First-principles data

Formula & Symmetry & System & Method & Remark & Result & measured \\
\hline
RbKAs3 & No. 69 & - & r2SCAN+rVV10 shifted to the HSE06 gap & - & calculated absorption onset energy minus bandgap 0.02 eV; optical absorption edge at 10 μm⁻¹ (direct transitions only) 1.57 eV; ideal solar cell efficiency η (thickness L = 0.5 μm, direct absorption) 25.4 % & - \\
KPuI6 & R-3 & - & r2SCAN+rVV10 & - & electron effective mass mn* (density of states) 6.2 m_0; conduction band effective density of states Nc at 300 K 3.8e+20 cm⁻³; energy separation to the next conduction band of the same spin 0.00 eV; mh 7.7 m_0; effective hole mass for density of states calculations 9.8 m_0; effective density of states for holes at T = 300 K 7.7e+20 cm⁻³ & - \\
Ba2AuGa7 & P4mm & - & r2SCAN & - & width of the energy range where the principal components of Re ε differ in sign 0.00 eV; average imaginary part of the interband relative permittivity (800–2500 nm) 33 & - \\
Ca3BeO (110) & No. 221 & - & r2SCAN & - & surface energy per unit area 0.74 J/m² & - \\
cubic Fe(110) on a cubic Ba3SnO(110) substrate & - & - & r2SCAN+rVV10 & - & ideal work of separation 1.36 J/m²; shortest interatomic distance across the interface 3.06 Å; work function of Fe minus that of Ba3SnO 3.46 eV & - \\
La3AuSiS7 (11-20) & No. 173 & La-terminated, with S, La and 2 S beneath & r2SCAN & - & change in distance of the outermost La atoms from the slab midplane on relaxation -0.30 Å & - \\
Ta3Al2C (001) & No. 213 & 5.3 Å slab & PBEsol & - & work function φ 4.00 eV & - \\
PtN2S2 & No. 12 & vacant N site & r2SCAN+rVV10 with HSE06 band edges & - & number of unpaired electrons (q = +1) 0.00; number of unpaired electrons (q = 0) 1; number of unpaired electrons (q = -2) 1 & - \\
La2Ru4Si3GeN2 & Amm2 & - & r2SCAN & doubtful: the cell and its end members may not have kept one structure & mixing energy relative to LaRu2Si2N and LaRu2Ge2N in the I4/mmm structure 1.516 meV per atom & - \\
CaFe2F10 & Pc & - & r2SCAN+U & without LO-TO splitting & maximum zone-center phonon frequency (no LO-TO splitting) 754 1/cm & - \\
tetragonal perovskite strontium stannate & - & ε_[110] = -3.6%, uniaxial & PBEsol & - & calculated VBM–CBM gap 2.03 eV & unstrained SrSnO3 (orthorhombic perovskite, Pnma): band gap 4.27 eV (indirect) \\
Sr2Ca3P4 & No. 14 & - & r2SCAN + SOC & The undoped crystal's own electrons and holes change the coefficient by 10 μV/K or more up to 10¹⁹ per cm³ at 900 K, and the second set's often at heavier doping and lower temperature too. Those values hang on the gap, and on giving electrons and holes the same relaxation time. r2SCAN usually makes a gap too narrow. HSE06 gives these bands a gap of 1.53 eV & Seebeck coefficient S of the undoped material at 600 K -160 μV K⁻¹; Seebeck coefficient S of the undoped material at 900 K -182 μV K⁻¹ & - \\
NiAs-type cobalt arsenide & - & - & r2SCAN & - & cobalt 3d occupation number per atom 8.0; mean energy of the filled cobalt 3d states measured from the Fermi level -2.02 eV; arsenic 4s occupation number per atom 1.7; mean energy of the filled arsenic 4s states measured from the Fermi level -11.92 eV; arsenic 4p occupation number per atom 3.6; mean energy of the filled arsenic 4p states measured from the Fermi level -4.46 eV & - \\
Cmcm ZrSi(111) on Pnnm In4Se3(010) & - & - & r2SCAN+rVV10 with HSE06 band edges & this method failed a lab check: a barrier's change between two metals on one substrate & electron barrier height -0.09 eV; hole barrier height 0.71 eV & - \\
In3AsP2 (010) & No. 9 & In2AsP-terminated, with In2P2 beneath, from the bulk band edges & HSE06 & - & valence band maximum below the vacuum level 5.46 eV & - \\
CsRb3Gd4S8 & No. 166 & - & r2SCAN & without LO-TO splitting & maximum zone-center phonon frequency (no LO-TO splitting) 277 1/cm & - \\
TaRhNi2 & Amm2 & neutral Ni vacancy (site 2 of 3), 32-atom cell & PBEsol & - & DOS near EF (about ±0.4 eV) 0.488 states/eV per atom & - \\
PbMoO3(SeO3) & No. 2 & - & r2SCAN shifted to the HSE06 gap & - & n at 589 nm along the indicatrix axis 34° from the crystallographic c axis 2.21; RI at 589 nm (vibration direction 51° from a) 2.31; refractive index at 589 nm in a direction 24° from the b axis 2.37 & - \\
cubic Ar(110) on a cubic Bi4Si3O12(110) substrate & - & - & r2SCAN+rVV10 & - & ideal work of separation 0.121 J/m²; shortest interatomic distance across the interface 3.19 Å; interfacial dipole -0.178 eV & - \\
MgTe6O13 & No. 148 & - & r2SCAN & - & elastic constant C11 108 GPa; elastic constant C12 24.2 GPa; elastic constant C13 12.1 GPa; elastic constant C33 111 GPa; elastic constant C44 25.3 GPa; elastic constant C14 1.7 GPa & - \\
K3Na2I5 & No. 71 & - & r2SCAN+rVV10 & - & a-axis electron effective mass 0.32 m_0; me*[001] 0.32 m_0; electron effective mass along b 0.33 m_0 & - \\
beta-rubidium silanide & - & - & r2SCAN & - & average volume per atom 18.3 Å^3/atom & - \\
AuIn5S8 & F-43m & - & r2SCAN & - & formation energy relative to the convex hull 22 meV per atom; cohesive energy 3.47 eV per atom; theoretical density 5.33 g cm⁻³; ΔEf with SOC -0.675 eV per atom & - \\
Lu2NiO5 & No. 14 & - & r2SCAN+U & - & theoretical density 9.41 g cm⁻³; E_hull (compound itself excluded from the hull) 104 meV per atom & - \\
chromium diselenide & No. 164 & - & r2SCAN+rVV10 & - & shear modulus of elasticity 22.8 GPa; modulus of elasticity 59.2 GPa; Poisson coefficient 0.30; theoretical density 5.74 g cm⁻³; K 46.7 GPa; AU 1.4 & - \\
Sc2MgAu4Al & No. 166 & - & r2SCAN & - & L* 77; a* value 8; CIE b* 14; C*ab 16 & - \\
CuZn2GaS4 & I-42m & Br substituting for S, 25% Br & r2SCAN & - & unit-cell parameter a 5.500 Å; lattice parameter c 11.24 Å; average distance from the dopant site to its 4 nearest neighbors 2.662 Å; lattice volume change on a per-atom basis 11.11 % & - \\
Fe2CrAl & No. 123 & - & r2SCAN & - & bare intraband plasma frequency ħω_p 3.28 eV; energy of the lowest plasmon mode 17.42 eV; solar absorptance of an opaque sample 42 %; light transmittance τv of a 10 nm layer 16 %; width of the energy range where the principal components of Re ε differ in sign 0.00 eV; average imaginary part of the interband relative permittivity (800–2500 nm) 41 & - \\
K5AuP2 & No. 194 & - & r2SCAN+rVV10 & - & average volume per atom 31.6 Å^3/atom & volume 32.18 Å³/atom (diffraction) \\
LiBaPuS3 & No. 63 & - & r2SCAN & - & mean Bader basin volume V_Bader of Li 3.4 Å3; mean Bader basin volume V_Bader of Ba 27.2 Å3; mean Bader basin volume V_Bader of Pu 20.5 Å3; mean Bader basin volume V_Bader of S 32.4 Å3 & - \\
P63/mmc Pt2B(0001) on I-42m Cu2HgGeS4(110) & - & - & r2SCAN+rVV10 & this method failed a lab check: work of separation & ideal work of separation 1.74 J/m² & - \\
LaFeP & No. 129 & - & r2SCAN+rVV10 & - & d ln M/d ln V 5.29; K 36.3 GPa & - \\